First-principles data

1. hexagonal ZnIn2S4 (P-3m1): GW (G0W0@r2SCAN) theoretical minimum direct band gap 1.40 eV, Z_VBM 0.75, renormalisation factor Z at the conduction-band minimum 0.78, theoretical band gap including spin-orbit coupling 1.34 eV, theoretical lowest direct energy gap with spin–orbit effects 1.39 eV [expt.: ZnIn2S4 (hexagonal, P63mc): band gap 2.5 eV (powder, 300 K, UV-Vis diffuse reflectance); ZnIn2S4 (phase not stated): band gap 2.99 eV (single crystal, 91 K)]
2. InGeSbO6 (P312): HSE06 theoretical minimum direct band gap 3.66 eV